DFT results

compound & space group & case & method & remark & result & lab value \\
\hline
NaCHN4·H2O & Pmma & - & r2SCAN+rVV10 & - & elastic constant (C11) 36.2 GPa; elastic constant (C12) 14.4 GPa; elastic constant (C13) 9.7 GPa; elastic constant (C22) 91.1 GPa; elastic constant (C23) 31.1 GPa; elastic constant (C33) 58.8 GPa & - \\
orthorhombic Cu$_{4}$P$_{2}$O$_{9}$ & Pnma, orthorhombic & - & r2SCAN+rVV10 & - & largest spin moment on one atom 0.725 μB & - \\
Ti4C3S & P63/mmc & - & r²SCAN & - & elastic constant (C11) 437 GPa; elastic constant (C12) 100 GPa; elastic constant (C13) 118 GPa; elastic constant (C33) 423 GPa; elastic constant (C44) 172 GPa & - \\
monoclinic HfSn$_{2}$S$_{4}$Se$_{2}$ & Cm, monoclinic & - & PBEsol0 & - & calculated smallest direct gap 2.174 eV & - \\
tetragonal MnIr$_{2}$Co & P4/mmm, tetragonal & - & HSE & - & calculated band gap 0.00 eV & - \\
rhombohedral Th$_{2}$S$_{2}$SeH$_{2}$ & R$\bar{3}$m, rhombohedral & nanosheet, thickness of 3 layers & optB86b-vdW & - & calculated band gap 2.58 eV & - \\
MgRh4Zn3 & R-3m & - & r²SCAN & - & volume 13.6 Å³/atom & - \\
tetragonal ScAg$_{4}$ (110) & I4/m, tetragonal & 13.8 Å slab & HSE03 & - & density of states within about 0.2 eV of the Fermi level 0.473 states/eV per atom & - \\
tetragonal Mg$_{2}$ZnSn & P4/mmm, tetragonal & - & r²SCAN & - & wavelength (dip in reflectance) 720 nm; reflectance (dip in reflectance) 62 % & - \\
orthorhombic GaB$_{2}$N$_{2}$Sb & Fmm2, orthorhombic & - & r2SCAN+rVV10 & - & density 4.851 g/cm³; mean distance to the nearest neighbour 1.698 Å; lattice constant a 6.210 Å; lattice constant b 10.57 Å; lattice constant c 5.028 Å; mean distance from the Sb site to its 3 nearest neighbours 2.406 Å & - \\
monoclinic ScHf$_{2}$NbC$_{4}$ & P2/m, monoclinic & - & r²SCAN & - & colour CIELAB (L*) 73; colour CIELAB (a*) 1; colour CIELAB (b*) 3; colour CIELAB (C*) 3 & - \\
PrH2Br & R-3m & - & HSE & 4f levels left out & calculated band gap 2.54 eV & - \\
changchengite (IrBiS) & - & uniaxially strained by -1.2% along [001] & r²SCAN & - & volume 19.6 Å³/atom & - \\
BaTe2O6 & Cmcm & at 600 K & r²SCAN & - & median speed (heat carriers along the best direction) 1.8 km/s; median lifetime (heat carriers along the best direction) 0.52 ps & - \\
bcc Cr & - & - & TPSS & - & volume 11.2 Å³/atom & volume 11.99 Å³/atom (diffraction) \\
triclinic C$_{28}$H$_{16}$Cu$_{2}$F$_{8}$N$_{2}$O$_{10}$ & P$\bar{1}$, triclinic & - & r2SCAN+rVV10 & - & energy of formation -0.56 eV/atom & - \\